Simulation summary

ZrNiPdAl (space group No. 164) by r²SCAN -> B_0 158 GPa
Sn2TeS6 (space group P-31m) by r²SCAN+rVV10 -> B_0 33 GPa
CoAu₂In (space group No. 47) by r²SCAN (remark: doubtful: it relaxed to a cell whose proportions differ from the given one's by over 8%) -> B_0 126 GPa
NiRhO₃ (space group No. 148) by r²SCAN+U -> B_0 199 GPa
Zr2In (space group I4/mmm) by PBEsol -> B_0 100 GPa
NaLa₃CdO₆ (space group No. 167) by r²SCAN -> B_0 103 GPa
TiTaS₄ (space group No. 10) by r²SCAN+rVV10 -> B_0 46 GPa
Sc₂ZrB₆ (space group No. 191) by r²SCAN -> B_0 212 GPa
C15 CaNi2 (space group Fd-3m) by optPBE-vdW -> B_0 91 GPa
La₃YO (space group No. 221) by r²SCAN+rVV10 -> B_0 55 GPa
LaGaTeSe (space group No. 26) by PBEsol -> B_0 61 GPa
NbMoW10 (space group P-1) by PET-MAD-S 1.6 (machine-learned potential) -> B_0 220 GPa
CoPdS2 (space group P-6m2) by HSE06 -> B_0 122 GPa
PrHgSn₂ (space group No. 123) by r²SCAN+rVV10 -> B_0 66 GPa
Hg₄TeSe₃ (space group No. 6) by PET-OMat-S+D3(BJ) (machine-learned potential) -> B_0 22 GPa
Mg6NiRh5 (space group Immm) by r²SCAN -> B_0 123 GPa
scheelite lithium yttrium fluoride by r²SCAN -> B_0 87 GPa [experimental value: bulk modulus 81 GPa (Voigt average of ultrasonic elastic constants)]
W2FeNiB2 (space group Pmn21) by r²SCAN -> B_0 310 GPa
Nb₆GaSb (space group No. 200) by r²SCAN -> B_0 175 GPa
KH7C3O3 (space group C2/m) by r²SCAN+rVV10 -> B_0 26 GPa
Mg₃Hg₂Se₅ (space group No. 5) by r²SCAN+rVV10 -> B_0 51 GPa
thorium ditelluride (space group No. 164) by r²SCAN+rVV10 -> B_0 21 GPa
Y2Ru3IrGe4 (space group P-4m2) by r²SCAN -> B_0 151 GPa
Sr₃ZnRu₂O₉ (space group No. 164) by r²SCAN -> B_0 162 GPa
Ta₂SiGe (space group No. 47) by PET-OMAD-S (machine-learned potential) -> B_0 176 GPa
Bi₄SeSTe₄ (space group No. 12), 100% unlike-species pairs, C2/m ordering by PET-MAD-S 1.6+D3(BJ) (machine-learned potential) -> B_0 30 GPa
PbTe₃ (space group No. 139) by r²SCAN+rVV10 -> B_0 49 GPa
Ba₄Mg₃Zn (space group No. 123) by r²SCAN -> B_0 18 GPa
Al2SiGeTe6 (space group Cm) by rVV10 -> B_0 29 GPa
AgCd₃ (space group No. 187) by r²SCAN+rVV10 -> B_0 76 GPa
Ti₅VIr₆ (space group No. 71) by r²SCAN -> B_0 245 GPa
ErHf₂Sn (space group No. 63) by r²SCAN -> B_0 91 GPa